DFT results

Zr2PdMn3Al2 (space group P3m1), spins ferromagnetic by PBEsol => magnetic moment 0.93 μB per atom
F$_6$K$_2$NiSr (space group Pmmn) by r²SCAN+U => magnetic moment 0.00 μB per atom
AlScY (space group Pnma) by r²SCAN => magnetic moment 0.00 μB per atom
monoclinic Cl$_3$Cr by r²SCAN+U+rVV10 => magnetic moment 0.75 μB per atom [measured: Cl3Cr (R-3): saturation moment per atom 0.72 μB (in a saturating field, magnetometry)]
HfSc$_2$Zn$_3$ (space group P4/mmm) by r²SCAN => magnetic moment 0.08 μB per atom
HfOsGe (space group P-62m) by r²SCAN => magnetic moment 0.00 μB per atom
D03 Fe$_3$Ga by r²SCAN => magnetic moment 1.92 μB per atom
CaHg$_2$O$_2$ (space group C2/m) by r²SCAN => magnetic moment 0.00 μB per atom
AgCa$_2$CuF$_8$ (space group P$\bar{1}$) by r²SCAN+U => magnetic moment 0.00 μB per atom
K3Ce3PuS8 (space group R-3m) by r²SCAN+rVV10 => magnetic moment 0.47 μB per atom
Ga$_2$Mn$_2$Si (space group P$\bar{3}$m1) by WC => magnetic moment 0.80 μB per atom
Mo$_2$O$_{12}$Y$_5$ (space group C2/m), +1.5% uniaxial strain along [100] by r²SCAN => magnetic moment 0.05 μB per atom
KFe3(SO4)2(OH)6 (space group R-3m) by r²SCAN+U => magnetic moment 0.19 μB per atom
Hf7SiO16 (space group P1) by r²SCAN => magnetic moment 0.00 μB per atom
MnNbO$_4$ (space group I$\bar{4}$m2) by r²SCAN+U => magnetic moment 0.67 μB per atom
Co5Al3 (space group Cmmm) by r²SCAN => magnetic moment 0.75 μB per atom
BaO$_7$Te$_3$ (space group P2$_1$/c) by HSE06 => magnetic moment 0.00 μB per atom
CaMgO$_5$Rh$_2$ (space group P2$_1$/m) by r²SCAN => magnetic moment 0.00 μB per atom
CsNaO$_3$Ti (space group Cmcm) by HSE06 => magnetic moment 0.00 μB per atom
In$_3$Pd$_2$Sc$_3$ (space group P$\bar{6}$2m) by r²SCAN => magnetic moment 0.00 μB per atom
CuLiO$_8$Pr$_4$ (space group Cmmm) by r²SCAN (remark: 4f moments left out) => magnetic moment 0.00 μB per atom
ferroelectric LiNbO$_3$ (space group R3c) by r²SCAN => magnetic moment 0.00 μB per atom
C$_8$H$_{12}$N$_6$NiO$_6$ (space group P2$_1$/c) by r²SCAN+rVV10 => magnetic moment 0.00 μB per atom
NbV2W (space group P4/mmm) by r²SCAN => magnetic moment 0.00 μB per atom
MoO$_6$YZn$_2$ (space group Pca2$_1$) by r²SCAN => magnetic moment 0.00 μB per atom
CmNi2 (space group Fd-3m) by PBEsol+SOC (remark: not the ground state) => magnetic moment 2.20 μB per atom
In$_7$KS$_{14}$Tl$_6$ (space group R$\bar{3}$) by r²SCAN => magnetic moment 0.00 μB per atom
NaPdSi (space group P4/nmm) by r²SCAN => magnetic moment 0.00 μB per atom
Br$_8$Fe$_2$KMn (space group P1) by r²SCAN+U+rVV10 => magnetic moment 0.33 μB per atom
Cd$_2$OTe (space group I$\bar{4}$2d) by r²SCAN => magnetic moment 0.00 μB per atom
Al$_2$Fe$_3$Ti (space group P4/mmm) by AM05 => magnetic moment 0.22 μB per atom
CuGe$_2$O$_5$ (space group Pmma) by r²SCAN => magnetic moment 0.00 μB per atom